First-principles data

Be4Cl3F5 (P1) by r2SCAN => volume 16.1 Å³ per atom
Mo2W (P-3m1) by BLYP => volume 16.5 Å³ per atom
magnesium superoxide (P4_22_12) by r2SCAN => volume 11.1 Å³ per atom
ZrSb (Fm-3m) by PBE => volume 25.0 Å³ per atom
PdSrF6 (R-3m) by r2SCAN => volume 13.1 Å³ per atom
yttrium oxybromide (Pmmn) by rev-vdW-DF2 => volume 23.8 Å³ per atom
Be3Ru5 (I4/mcm) by LDA => volume 11.0 Å³ per atom
La2B3C5 (Amm2) by r2SCAN => volume 11.4 Å³ per atom
In3Li (Pm-3m) by r²SCAN+rVV10 => volume 22.5 Å³ per atom
Rb6Po2S (I4/mmm) by r²SCAN+rVV10 => volume 48.2 Å³ per atom
magnesium antimonide (P-3m1) by LDA => volume 25.3 Å³ per atom; vs expt.: volume = 26.18 Å³/atom (diffraction)
Ni2NaS3 (P-3m1) by r2SCAN => volume 18.2 Å³ per atom
L11 PtCu (R-3m), at 20 GPa by PBE => volume 12.9 Å³ per atom
TlBCl4 (I-42m) by r2SCAN => volume 28.8 Å³ per atom
RbFeTcO5 (C2/m) by r²SCAN+U => volume 14.4 Å³ per atom
antifluorite Li2Te (Fm-3m) by r²SCAN+rVV10 => volume 22.7 Å³ per atom; vs expt.: volume = 22.93 Å³/atom (diffraction)
Mn2Ba2AsP3 (Imm2) by r2SCAN => volume 23.9 Å³ per atom
ordered Ga0.5In0.5N (P3m1) by PET-MAD-S 1.6 (machine-learned potential) => volume 13.4 Å³ per atom
Sn3CuS6 (P-3m1) by r2SCAN => volume 22.9 Å³ per atom
Hf5Co2O12 (C2/m) by PBE => volume 13.3 Å³ per atom
Co6TiSc (Fm-3m) by r2SCAN => volume 12.2 Å³ per atom
LiScC2N4 (P2/m) by r²SCAN+rVV10 => volume 11.1 Å³ per atom
cubic potassium bismuthide, external pressure of 0.5 GPa by PBEsol => volume 37.7 Å³ per atom; vs expt.: K3Bi (P63/mmc) at ambient pressure: volume = 45.17 Å³/atom (diffraction)
Mo2SiP (P-6m2) by r2SCAN => volume 14.6 Å³ per atom